* CsScGeBr6 (P312): hybrid DFT (HSE06) theoretical VBM–CBM gap 3.85 eV
* Ba2MgSnS5 (Cmc21): r²SCAN+rVV10 theoretical VBM–CBM gap 0.66 eV
* HfOSCl6 (P21/c): r²SCAN+rVV10 theoretical VBM–CBM gap 3.63 eV
* Ba2CuTeO6 (C2/m): HSE06+D3 theoretical VBM–CBM gap 3.43 eV
* cubic ZrN, +6.75% shear strain between [001] and [110]: HISS theoretical VBM–CBM gap 0.00 eV [experiment: unstrained ZrN (Fm-3m): band gap = 0 eV (a metal, no gap)]
* Cs3TlF6 (I4/mmm): hybrid DFT (HSE06) theoretical VBM–CBM gap 5.12 eV
* GeBi2Te4 (R-3m), -1.2% uniaxial strain along [11-20]: DFT (LDA) theoretical VBM–CBM gap 0.62 eV [experiment: unstrained GeBi2Te4 (R-3m): band gap = 0.18 eV]
* Ra2LuMoO6 (Immm): hybrid DFT (HSE06) theoretical VBM–CBM gap 1.06 eV
* Ti2In (Cmcm), -2.25% biaxial strain in the (001) plane, other dimensions held: HSEsol theoretical VBM–CBM gap 0.00 eV
* AgGaCl4 (P-42c): hybrid DFT (HSE06) theoretical VBM–CBM gap 4.64 eV
* HfTi2O (Cmmm): DFT (r2SCAN) theoretical VBM–CBM gap 0.00 eV
* Fr2RaP2O6 (R-3m): hybrid DFT (HSE06) theoretical VBM–CBM gap 5.37 eV